Computed values

Compound & Space group & System & Method & Result & measured \\
\hline
Lu2CoRuGa2 & Pmc21 & (011) surface & r2SCAN meta-GGA & ΔE$_{ads}$ of undissociated N$_2$ at the r²SCAN level -1.47 eV & - \\
Li$_3$Pd$_2$Tl$_4$ & P$\bar{3}$m1, trigonal & - & r2SCAN meta-GGA & average volume per atom 19.0 Å³/atom & - \\
CaMnSi$_2$O$_6$ & C2/c, monoclinic & - & r²SCAN+U & Si–O nearest-neighbor distance 1.59 Å; Mn–O nearest-neighbor distance 2.12 Å; Ca–O nearest-neighbor distance 2.32 Å & - \\
Zn$_3$BeSe$_4$ & P$\bar{4}$3m, cubic & - & r2SCAN meta-GGA & calculated VBM–CBM gap 2.48 eV & - \\
rhombohedral bismuth telluride & - & - & HSE06+SOC & S$_a$ (undoped, 600 K) -16 uV/K; intrinsic S$_{cc}$(300 K) 283 uV/K; intrinsic S$_{cc}$(600 K) 232 uV/K; intrinsic S$_{cc}$(900 K) 196 uV/K & - \\
HgAg₂GeO₄ & No. 42 & - & r2SCAN meta-GGA & reflectance at 450 nm 15 %; reflectance at 550 nm 15 %; reflectance at 633 nm 15 %; reflectance at 650 nm 15 % & - \\
chromium titanium aluminum carbide & P6$_3$/mmc, hexagonal & - & r2SCAN meta-GGA & rms displacement of Ti along c at 298 K 0.054 Å; u$_{rms}$ of Ti perpendicular to c at 298 K 0.048 Å; rms displacement of Cr along c at 298 K 0.053 Å; u$_{rms}$ of Cr perpendicular to c at 298 K 0.056 Å; rms displacement of Al along c at 298 K 0.063 Å; u$_{rms}$ of Al perpendicular to c at 298 K 0.080 Å & - \\
Ti$_2$Se & C2/m, monoclinic & - & r2SCAN meta-GGA & elastic shear modulus 48.1 GPa; Young's modulus E 121 GPa; Poisson ratio 0.25; ρ$_{calc}$ 5.28 g/cm³; bulk modulus under hydrostatic loading 81.0 GPa; universal anisotropy index A^U 0.32 & - \\
double perovskite Cs$_2$NaHoCl$_6$ & - & n-type carriers & HSE06 hybrid DFT & S (300 K, doping 1e+18 cm⁻³) -640 uV/K; S (300 K, doping 1e+19 cm⁻³) -443 uV/K; S (300 K, doping 1e+20 cm⁻³) -250 uV/K; S (300 K, doping 1e+21 cm⁻³) -95 uV/K & - \\
cesium hexafluorohafnate & P$\bar{3}$m1, trigonal & - & r2SCAN meta-GGA & ΔE$_{hull}$ 0.0 meV/atom; cohesive energy (E$_{coh}$) 5.16 eV per atom; ρ$_{calc}$ 5.28 g/cm³; formation energy with SOC -3.717 eV per atom & - \\
NaCa$_2$AgBr$_6$ & R3, rhombohedral & substitutional indium on the calcium site (site 1 of 2), 1 in 6 & r2SCAN meta-GGA & substitutional energy 4.77 eV & - \\
tungsten mononitride & Cm, monoclinic & - & PET-OMat-S (machine-learned potential) & average volume per atom 11.1 Å³/atom & WN (P-6m2): volume 10.23 Å³/atom (diffraction) \\